Simulation summary

We ran GGA-PBEsol on rock-salt CsCl (Fm-3m) (remark: without LO-TO splitting) and found that its highest zone-center phonon frequency is 98 cm-1. In the lab, CsCl (Pm-3m) shows a highest zone-centre phonon of 101 cm⁻¹ (film, far-infrared transmission).
We ran GGA-PBEsol on CsCl-type LaCd (at 2 GPa) (remark: without LO-TO splitting) and found that its highest zone-center phonon frequency is 112 cm-1.
We ran r²SCAN on monoclinic TiSnO₄ (P2/c) (remark: without LO-TO splitting) and found that its highest zone-center phonon frequency is 772 cm-1.
When tetragonal YScIn₂N₄ (P4mm) is calculated with PET-OMat-S+D3(BJ) (machine-learned potential) (remark: without LO-TO splitting), the highest zone-center phonon frequency is 611 cm-1.
When orthorhombic Sr₂Nb₂O₇ (Ima2) is calculated with r²SCAN (remark: without LO-TO splitting), the highest zone-center phonon frequency is 867 cm-1. As measured, Sr2Nb2O7 (Cmc21) has a highest zone-centre phonon of 864.9 cm⁻¹ (300 K, Raman scattering).
We ran GGA-PBEsol on hcp Re (P63/mmc) (remark: without LO-TO splitting) and found that its highest zone-center phonon frequency is 116 cm-1.
When tetragonal TaMoN (P4/nmm) is calculated with PET-OMAD-S (machine-learned potential) (remark: without LO-TO splitting), the highest zone-center phonon frequency is 616 cm-1.
We ran GGA-PBE on cubic MgO (Fm3̄m) (at 1.5 GPa) (remark: without LO-TO splitting) and found that its highest zone-center phonon frequency is 383 cm-1. When MgO (rocksalt, Fm-3m) at ambient pressure is measured, the highest zone-centre phonon is 401 cm⁻¹ (powder, IR absorption).